First-principles data

Compound, Symmetry, Functional, Remark, Result, experimental value
bcc Sn, Im-3m, PBE+D3(BJ), -, atomic volume 26.2 Å³ per atom, Sn (I41/amd): volume = 27.05 Å³/atom (diffraction)
TiN, -, SevenNet-0 (machine-learned potential), without LO-TO splitting, highest Γ-point phonon frequency 491 1/cm, -
YRu₂P₂(001), "I4/mmm, #139", RPBE, -, "RPBE E_ads(N₂, molecular) -0.44 eV", -
La₂Si₂O₇, "C2/m, #12", HSE, -, calculated minimum direct band gap 6.30 eV, -